CrCo2Pt3 [Cmmm] by r2SCAN → hull distance 44 meV per atom, cohesion energy 5.22 eV/atom, D(E<sub>F</sub>) 0.54 per eV per atom, bare Sommerfeld coefficient 7.62 mJ/(mol K²), crystal density 15.15 g/cm³, heat of formation with spin-orbit effects included -0.212 eV/atom
magnesium iron hydride (Mg2FeH6) [Fm-3m], at 20 GPa by PBEsol → lowest zone-center optical phonon frequency (negative if imaginary) 299.0 cm⁻¹, average linear thermal expansion coefficient at 300 K 7.364 ppm/K, mean Gruneisen parameter ⟨γ⟩ (300 K) 1.278, constant-pressure heat capacity at 300 K 88.290 J/(mol K), S(298.15 K) 65.745 J/(mol K) [measured: Mg2FeH6 (Fm-3m) at ambient pressure: linear thermal expansion coefficient 19.5 10⁻⁶/K (powder, 295 K, high-temperature X-ray diffraction)]